{"compound": "K2UPuSe4", "space_group": "P2/m", "method": "r2SCAN+rVV10", "calculated bandgap energy [eV]": 0.0}
{"compound": "CaSnF6", "space_group": "R-3", "method": "r2SCAN+U", "calculated bandgap energy [eV]": 6.7}
{"compound": "Ca3BiP", "space_group": "R-3c", "method": "HSE06", "calculated bandgap energy [eV]": 1.1}
{"compound": "BaTiNb2O8", "space_group": "C2/m", "method": "HSE06", "calculated bandgap energy [eV]": 4.5}
{"compound": "GaBrF", "space_group": "P-1", "method": "r2SCAN+rVV10", "calculated bandgap energy [eV]": 3.7}
{"compound": "Ag2Mn2NpS6", "space_group": "C2/m", "method": "HSE06", "calculated bandgap energy [eV]": 0.4}
{"compound": "RhSeSO8", "space_group": "Cm", "method": "vdW-DF", "calculated bandgap energy [eV]": 0.0}
{"compound": "CsPbAs", "space_group": "R3m", "method": "HSE06", "calculated bandgap energy [eV]": 0.7}
{"compound": "K4IO5", "space_group": "I4", "method": "HSE06", "calculated bandgap energy [eV]": 1.8}
{"compound": "MnAu2In", "space_group": "Pmmm", "method": "HISS", "calculated bandgap energy [eV]": 0.0}
{"compound": "chalcopyrite AgAlTe2", "system": "-0.8% (110) biaxial strain", "method": "HISS+SOC", "calculated bandgap energy [eV]": 2.3, "experiment": "unstrained AgAlTe2 (I-42d): band gap 2.27 eV (300 K, room-temperature measurement quoted from Tell et al.)"}
{"compound": "Ni2Al3", "space_group": "P-3m1", "system": "on the lattice of Rh2Al3", "method": "PBEsol+DMFT", "calculated bandgap energy [eV]": 0.0}